compound & symmetry & system & functional & remark & result & experiment \\
\hline
amorphous Sc0.7Ge0.3O1.65 on GaN & - & - & dielectric-dependent PBE0 & a learned potential made the glass & computed E_g of the dielectric 5.982 eV & - \\
FeO6Rh2 & P-31m & - & DFT-HSE06 & - & computed band gap in one spin channel 2.45 eV & - \\
CoIr4Si3Y2 & P-4m2 & - & DFT-r2SCAN & - & unit-cell parameter a 4.089 Å; c lattice constant 9.889 Å & - \\
AcCoO5Sr2 & I4/mcm & - & DFT-HSE06 & - & maximum absolute local magnetic moment on Co (atomic-sphere integration) 2.82 Bohr magnetons; maximum absolute local magnetic moment on O (atomic-sphere integration) 0.20 Bohr magnetons & - \\
Ca2Pd3Zn & R-3m & - & DFT-r2SCAN & - & interband contribution to ε_2 at 0.5 eV 35; interband contribution to ε_2 at 0.75 eV 46; interband contribution to ε_2 at 1 eV 34; interband contribution to ε_2 at 1.25 eV 31; interband contribution to ε_2 at 1.5 eV 29; interband contribution to ε_2 at 2 eV 14 & - \\
ordered Ga0.5Al0.5Sb & P-4m2 & vacancy on the antimony sublattice & r²SCAN+rVV10 with HSE06 band edges & - & (2-/3-) thermodynamic transition level above the valence band edge 0.73 eV; (2-/3-) thermodynamic transition level below the conduction band edge 0.37 eV & - \\
Si7Ti4Zn & I-4m2 & - & DFT-r2SCAN & - & Ti 3d orbital occupancy per atom 3.2; mean energy of the filled titanium 3d states measured from the Fermi level -2.07 eV; Zn 3d orbital occupancy per atom 9.9; mean energy of the filled zinc 3d states measured from the Fermi level -7.45 eV; Si 3p orbital occupancy per atom 2.9; mean energy of the filled silicon 3p states measured from the Fermi level -3.98 eV & - \\
AgAs4Cu3La2 & P-4m2 & - & DFT-r2SCAN & - & interband contribution to ε_2 at 3 eV 15; interband contribution to ε_2 at 5 eV 7.9 & - \\
zircon-type hafnium silicate & - & boron at the silicon position adjacent to nitrogen at the oxygen position & DFT-r2SCAN & B_Si–N_O(+4) has rearranged away from the named sites & (4+/3+) thermodynamic transition level above the valence band edge 0.11 eV & - \\
Ba2IZn2 & R-3m & - & r²SCAN+rVV10 & - & reflectivity for light of wavelength 450 nm 20 %; reflectivity for light of wavelength 550 nm 44 %; reflectivity for light of wavelength 633 nm 44 %; reflectivity for light of wavelength 650 nm 46 % & - \\
Ba3Ga3N5 & P-1 & - & DFT-r2SCAN & - & mean atomic volume 17.0 A^3/atom & Ba3Ga3N5 (C2/c): volume 17.38 Å³/atom (293 K, diffraction) \\
RhCu6Au2 & P6/mmm & - & DFT-r2SCAN & - & net magnetic moment μ 0.00 Bohr magnetons per atom & - \\